B2 AuMg (Pm-3m): theory against experiment

Lattice constant a. Experiment gives 3.266 Å (CsCl type (B2)), 3.259 Å (CsCl type), 3.26 Å (CsCl type) and 3.27 Å (diffraction). Calculations give 3.303 Å with GGA-PBE, 3.257 Å with GGA-PBEsol and 3.268 Å with r²SCAN.

Heat capacity at 300 K. In the lab it is 49.8 J/(mol K) (heat capacity, 290 to 373 K, mean over 17-100 C). Calculations give 49.46 J/(K mol MgAu) with GGA-PBEsol and 49.34 J/(K mol MgAu) with PET-OMAD-S (machine-learned potential).

Melting point. Experiment gives 1150 °C, or 1423 K (thermal analysis) and 1160 °C, or 1433 K (thermal analysis). Calculations give 1301 K with r²SCAN and 1353 K with GGA-PBEsol.

Volume. Experiment gives 17.31 Å³/atom (diffraction). Calculations give 17.27 Å³/atom with GGA-PBEsol, 19.09 Å³/atom with EAM (force field), 16.63 Å³/atom with revPBE+D3(BJ), 17.29 Å³/atom with AM05, 17.62 Å³/atom with PET-MAD-S 1.6 (machine-learned potential), 18.06 Å³/atom with GGA-PBE, 16.46 Å³/atom with PBEsol+D3(BJ), 18.48 Å³/atom with revPBE, 18.5 Å³/atom with BEEF-vdW, 17.1 Å³/atom with SOGGA, 17.5 Å³/atom with r²SCAN, 17.99 Å³/atom with MACE-MPA-0 (machine-learned potential), 16.72 Å³/atom with DFT-LDA and 17.69 Å³/atom with HSE.